PbC<sub>6</sub>ClF (space group P-1, triclinic) by r2SCAN+rVV10 -> shear elastic modulus 50 GPa, Young's modulus 125 GPa
PdPtBi<sub>4</sub> (space group P4/mmm, tetragonal) by r2SCAN+rVV10 -> V/N 26 Å^3/atom
Sr<sub>2</sub>CeZrO<sub>6</sub> (space group P2<sub>1</sub>/c, monoclinic), temperature: 2400 by PET-OMat, by heating in classical dynamics -> first structural phase transition temperature (change in average-structure symmetry, MD with a universal MLIP) 1125 K
Li<sub>9</sub>Zn<sub>2</sub>P<sub>2</sub>F<sub>7</sub> (space group Pm, monoclinic) by r2SCAN, harmonic -> high-to-low edge ratio of the lowest-lying vibrational band gap at the r2SCAN level (1 if no gap opens) 1, maximum phonon frequency (r2SCAN) 649 1/cm, minimum optical phonon frequency at q = 0 (r2SCAN, imaginary given as negative) 24 1/cm
CsCl-type MgY by PBE+SOC -> mean density of states in a window of roughly ±0.2 eV centred on E<sub>F</sub> 1.254 states/eV per atom, ⟨v<sub>F</sub>⟩ 3.010 10⁵ m/s
RbLuO<sub>2</sub> (space group R-3m, rhombohedral) by r2SCAN -> ρ 7.42 g cm⁻³, energy relative to competing phases -108 meV atom⁻¹, cohesive energy 5.60 eV per atom; vs experiment: density = 7.6 g/cm³
Hf4ZrSe10 (space group P-3m1), -2.4% biaxial strain in the (0001) plane by r2SCAN+D3(BJ) -> cell parameter a 3.662 Å, unit-cell edge length c 31.28 Å, ρ 7.291 g cm⁻³, nearest-neighbor distance averaged over all atoms 2.649 Å, distance from selenium to the closest atom in its first coordination shell 2.645 Å, maximum distance from Se to its first-shell neighbors 2.664 Å
RaBa<sub>2</sub>Sb<sub>2</sub> (space group P-3m1, trigonal) by r2SCAN -> ρ 5.37 g cm⁻³, energy relative to competing phases 10 meV atom⁻¹, cohesive energy 3.37 eV per atom
L12 Fe3Pt (space group Pm-3m) by PBEsol -> ρ 12.59 g cm⁻³, electronic density of states at the Fermi level N(E<sub>F</sub>) 1.40 per eV per atom
Al<sub>4</sub>AsP<sub>3</sub> (space group P-43m, cubic) by GW (G0W0@PBE) -> calculated electronic band gap 1.9 eV
Zr<sub>2</sub>Fe<sub>3</sub>Pt (space group R-3m, rhombohedral) by PBE -> formation energy per atom -0.5 eV per atom
rutile-type TaO<sub>2</sub> by r2SCAN -> V/N 12 Å^3/atom; vs experiment: TaO2 (I41/a): volume = 11.31 Å³/atom (diffraction)
LiMg<sub>2</sub>Ag (space group Fm-3m, cubic) by r2SCAN -> ρ 3.70 g cm⁻³, cohesive energy 2.16 eV per atom, electronic density of states at the Fermi level N(E<sub>F</sub>) 0.32 per eV per atom
Sr<sub>2</sub>AgPBr<sub>2</sub> (space group R-3m, rhombohedral) by r2SCAN+rVV10 -> formation energy per atom -1.6 eV per atom
TiP<sub>2</sub> (space group C2/m, monoclinic) by r2SCAN -> ρ 3.93 g cm⁻³, energy relative to competing phases 178 meV atom⁻¹, electronic density of states at the Fermi level N(E<sub>F</sub>) 0.50 per eV per atom; vs experiment: TiP2 (phase not stated): density = 4.272 g/cm³ (X-ray)
TlCuTiTe<sub>3</sub> (space group P2<sub>1</sub>/m, monoclinic) by r2SCAN -> V/N 28 Å^3/atom